Simulation summary

Calculations on hexagonal BaSi2 (barium disilicide) in P6/mmm with HSE06 (remark: without LO-TO splitting) yield a highest-frequency Γ mode without LO–TO splitting of 450 cm^-1. Experimentally, BaSi2 (orthorhombic, Pnma) has a highest zone-centre phonon of 486 cm⁻¹ (film, Raman microscopy).
Calculations on monoclinic C32H16O6 in P2_1/c (under 3 GPa pressure) with HSE06+D3(BJ) (remark: doubtful: the cell isn't fully relaxed; without LO-TO splitting) yield a highest-frequency Γ mode without LO–TO splitting of 3281 cm^-1.
With r²SCAN, we obtain for tetragonal MgSc2InN in P4/mmm (remark: without LO-TO splitting) a highest-frequency Γ mode without LO–TO splitting of 483 cm^-1.
With Stillinger-Weber (force field), we obtain for orthorhombic Hg3ZnSe2Te2 in Amm2 (remark: without LO-TO splitting) a highest-frequency Γ mode without LO–TO splitting of 292 cm^-1.
With PBEsol, we obtain for monoclinic CuAlSTe in Cc (+3% equibiaxial strain in (001)) (remark: without LO-TO splitting) a highest-frequency Γ mode without LO–TO splitting of 398 cm^-1.
Calculations on hexagonal CoGeN2 in P6_3/mmc with PBEsol (remark: without LO-TO splitting) yield a highest-frequency Γ mode without LO–TO splitting of 704 cm^-1.
With r2SCAN+D3(BJ), we obtain for tetragonal AgInSnO4 in I-4 (remark: doubtful: it relaxed to a cell whose proportions differ from the given one's by over 8%; without LO-TO splitting) a highest-frequency Γ mode without LO–TO splitting of 711 cm^-1.
Calculations on tetragonal CaLa2Zn in P4/mmm with HSE06 (remark: without LO-TO splitting) yield a highest-frequency Γ mode without LO–TO splitting of 142 cm^-1.
Calculations on orthorhombic CdSeO4 (cadmium selenate) in Pmn2_1 (keeping the CdSO4 lattice) with PBEsol (remark: without LO-TO splitting) yield a highest-frequency Γ mode without LO–TO splitting of 880 cm^-1.
Calculations on Ni3Sn-type Ni3In with HSE06 (remark: doubtful; without LO-TO splitting) yield a highest-frequency Γ mode without LO–TO splitting of 339 cm^-1.
Calculations on tetragonal YInN2 in I4_1/amd with PBEsol (remark: without LO-TO splitting) yield a highest-frequency Γ mode without LO–TO splitting of 494 cm^-1.
Calculations on rhombohedral MgCdPd3Si in R3m ([1-100] axis strained uniaxially by +0.8%) with r²SCAN (remark: without LO-TO splitting) yield a highest-frequency Γ mode without LO–TO splitting of 350 cm^-1.
With PET-OMAD-S (machine-learned potential), we obtain for rhombohedral Pb5SSe3Te in R3m (remark: without LO-TO splitting) a highest-frequency Γ mode without LO–TO splitting of 195 cm^-1.
With r2SCAN+rVV10, we obtain for orthorhombic Cu2CdSnTe2S2 in Fmm2 (remark: without LO-TO splitting) a highest-frequency Γ mode without LO–TO splitting of 299 cm^-1.
With PBEsol, we obtain for rhombohedral Pb4SSe2Te in R3m (remark: without LO-TO splitting) a highest-frequency Γ mode without LO–TO splitting of 222 cm^-1.
Calculations on monoclinic K2Cd(SeCN)4·2H2O in C2/c with r2SCAN+rVV10 (remark: without LO-TO splitting) yield a highest-frequency Γ mode without LO–TO splitting of 3727 cm^-1.
With r²SCAN, we obtain for tetragonal MgZr3N4 in I4/mmm (remark: without LO-TO splitting) a highest-frequency Γ mode without LO–TO splitting of 548 cm^-1.
Calculations on Zn6HfO8 in Fm-3m with MACE-MPA-0 (machine-learned potential) (remark: without LO-TO splitting) yield a highest-frequency Γ mode without LO–TO splitting of 622 cm^-1.
Calculations on rhombohedral CsTcCl6 in R-3m with PET-MAD-S 1.6 (machine-learned potential) (remark: without LO-TO splitting) yield a highest-frequency Γ mode without LO–TO splitting of 354 cm^-1.
With r²SCAN, we obtain for BaAgCuF6 in P312 (remark: has imaginary modes; without LO-TO splitting) a highest-frequency Γ mode without LO–TO splitting of 454 cm^-1.
With r²SCAN, we obtain for tetragonal AgCuSO4 in I-4 (remark: has imaginary modes; without LO-TO splitting) a highest-frequency Γ mode without LO–TO splitting of 1049 cm^-1.
With r²SCAN, we obtain for Ca3CdO4 in Pmmm (remark: without LO-TO splitting) a highest-frequency Γ mode without LO–TO splitting of 466 cm^-1.
Calculations on trigonal Pb2CdI6 in P-31m (-1.5% equibiaxial strain in (0001)) with r2SCAN+D3(BJ) (remark: without LO-TO splitting) yield a highest-frequency Γ mode without LO–TO splitting of 125 cm^-1.
Calculations on stannite Cu2CdSnSe4 in I-42m with r²SCAN (remark: without LO-TO splitting) yield a highest-frequency Γ mode without LO–TO splitting of 228 cm^-1.
Calculations on CdZnTe2 in Cm with r2SCAN+rVV10 (remark: without LO-TO splitting) yield a highest-frequency Γ mode without LO–TO splitting of 178 cm^-1.
Calculations on In5AlP4Sb2 in P3m1 with PET-OMat-S (machine-learned potential) (remark: without LO-TO splitting) yield a highest-frequency Γ mode without LO–TO splitting of 403 cm^-1.
Calculations on beta-NaFeO2-type magnesium silicon nitride ([100] axis strained uniaxially by +2.4%) with r²SCAN (remark: without LO-TO splitting) yield a highest-frequency Γ mode without LO–TO splitting of 964 cm^-1. In experiments on unstrained MgSiN2 (wurtzite-derived orthorhombic, Pna21), the highest zone-centre phonon is 1026 cm⁻¹ (powder, Raman).
With r2SCAN+U, we obtain for cubic ZnMnIn2F6 in Fm-3m (remark: has imaginary modes; without LO-TO splitting) a highest-frequency Γ mode without LO–TO splitting of 475 cm^-1.
With PET-OMat-S (machine-learned potential), we obtain for Ti3Ru4Zn in R-3m (remark: without LO-TO splitting) a highest-frequency Γ mode without LO–TO splitting of 263 cm^-1.
Calculations on monoclinic MgHg3SSe2Te in Cm (ε_biax = +2.4% in the (100) plane, all other strains zero) with PBEsol (remark: without LO-TO splitting) yield a highest-frequency Γ mode without LO–TO splitting of 292 cm^-1.
With r2SCAN+U, we obtain for rhombohedral perovskite lanthanum chromite (remark: without LO-TO splitting) a highest-frequency Γ mode without LO–TO splitting of 744 cm^-1.
With PET-MAD-S 1.6 (machine-learned potential), we obtain for AlB2-type TaB2 in P6/mmm (-2% uniaxial strain along [11-20]) (remark: without LO-TO splitting) a highest-frequency Γ mode without LO–TO splitting of 881 cm^-1.